First-principles data

According to r²SCAN, CrB2O6 (space group Ibam, no. 72) has a mean Bader charge (Cr) of 2.25 e, a mean Bader charge (B) of 2.45 e and a mean Bader charge (O) of -1.19 e.
According to r²SCAN, Ba6PdAg2Au (space group P21/c, no. 14) has a plasma frequency of 1.69 eV, a rms Fermi velocity of 2.64 ×10⁵ m/s, a resistivity times mean free path of 48.8 ×10⁻¹⁶ Ω m², a lowest plasma frequency of 1.46 eV, a highest plasma frequency of 1.91 eV and a resistivity times mean free path along best axis of 41.1 ×10⁻¹⁶ Ω m².
According to r²SCAN, Sr5(PO4)3F (space group P63/m) has a mean phonon frequency (Sr) of 139 cm-1, a mean phonon frequency (P) of 643 cm-1, a mean phonon frequency (O) of 483 cm-1 and a mean phonon frequency (F) of 230 cm-1.
At the r2SCAN+U level, Ti2WO6 (space group C2/m, no. 12) (remark: without LO-TO splitting) shows a highest zone-center phonon frequency of 721 cm-1.
According to r2SCAN+U, NaZr2VF11 (space group C2/m, no. 12) has a nearest neighbours (Zr–F) of 1.96 Å, a nearest neighbours (V–F) of 2.07 Å and a nearest neighbours (Na–F) of 2.20 Å.
Experiment gives YNbO4 (C2/c) a band gap of 4.4 eV (transmittance). At the DFT-LDA level, YNbO4 (space group I41/amd, no. 141) shows a computed band gap of 4.1 eV.
At the r2SCAN+rVV10 level, CoNbTe2 (space group P3m1) shows a mean electron effective mass of 1.10 m_e.
At the r2SCAN + SOC level, ordered CsIn0.5Al0.5Se2 (space group C2, no. 5) shows a valence spin splitting of 6 meV and a conduction spin splitting of 0.00 meV.
At the HSE level, Mo on Al's site in α-Al2O3 (space group R-3c) shows a transition level above valence band (+3/+2) of 1.43 eV, a transition level below conduction band (+3/+2) of 6.66 eV, a transition level above valence band (+2/+1) of 2.25 eV, a transition level below conduction band (+2/+1) of 5.84 eV, a transition level above valence band (+1/0) of 3.43 eV and a transition level below conduction band (+1/0) of 4.66 eV.
According to r²SCAN, Cu3InS4 (space group I-42m) has an interband ε2 (3 eV) of 1.6 and an interband ε2 (5 eV) of 4.9.
According to PET-OMat-S (machine-learned potential), Ca4As2HI (space group R-3m, no. 166) has an elastic constant C44 of 19.64 GPa, a Poisson's ratio (Hill average) of 0.281, a longitudinal speed of sound in a polycrystal of 3.782 km/s, a transverse speed of sound in a polycrystal of 2.088 km/s and an elastic Debye temperature of 231.2 K.
At the r²SCAN level, Ti5NbSn2 (space group P-4m2) shows a permittivity at 633 nm (ε1) of -1.1 and a permittivity at 633 nm (ε2) of 23.
At the r2SCAN+rVV10 level, Fm-3m InTe(100) on P63/mmc Tm(10-11) shows a work of separation of 2.44 J/m², a shortest distance across of 2.95 Å and a contact potential of 1.16 eV.
At the r²SCAN level, the (110) surface plane of changchengite (BiIrS) (terminated by S over Ir, from the bulk band edges) shows a surface electron affinity of 4.1 eV.
At the r²SCAN level, a neutral Au-on-V antisite (site 2 of 3) in V5Au (space group Cmmm) (24-atom cell) shows a density of states within about 0.4 eV of the Fermi level of 0.980 states/eV per atom.
According to r²SCAN, Ti3CTe (space group Cmcm) has a formation energy of -0.8 eV/atom.
According to r²SCAN, Ru2Rh9Pt (space group P4/mmm) has a states at the Fermi level per eV per atom of its element (Ru 4d) of 1.33, a states at the Fermi level per eV per atom of its element (Rh 4d) of 1.03 and a states at the Fermi level per eV per atom of its element (Pt 5d) of 0.73.
At the PET-OMat-S (machine-learned potential) level, ZrTa3Si2 (space group Fmm2, no. 42) shows a lowest optical phonon at the zone centre (negative if imaginary) of 98.90 cm⁻¹.
According to r²SCAN, La6RhIr2Pt (space group R3, no. 146) has a mean Bader basin volume (La) of 27.7 Å³, a mean Bader basin volume (Rh) of 32.6 Å³, a mean Bader basin volume (Ir) of 35.0 Å³ and a mean Bader basin volume (Pt) of 34.9 Å³.
According to GGA-PBEsol, InGeGaTe3 (space group Fmm2) has a volume of 27 Å³/atom.
At the r²SCAN level, chalcopyrite ZnSnAs2 (uniaxial [001] strain of -0.8%) (remark: without LO-TO splitting) shows a highest zone-center phonon frequency of 236 cm-1.
At the HSE level, chalcopyrite BeSiAs2 (space group I-42d) shows a computed least direct gap of 1.66 eV and a computed band gap with spin-orbit coupling of 1.55 eV.
According to r2SCAN+D4, ordered Cd0.4Zn0.6Se0.4Te0.6 (space group R3m, no. 160) has a hole mass (harmonic mean over directions) of 0.300 m_e.
At the DFT-LDA level, Nb4Zn3 (space group P6/mmm, no. 191) (remark: without LO-TO splitting) shows a highest zone-center phonon frequency of 314 cm-1.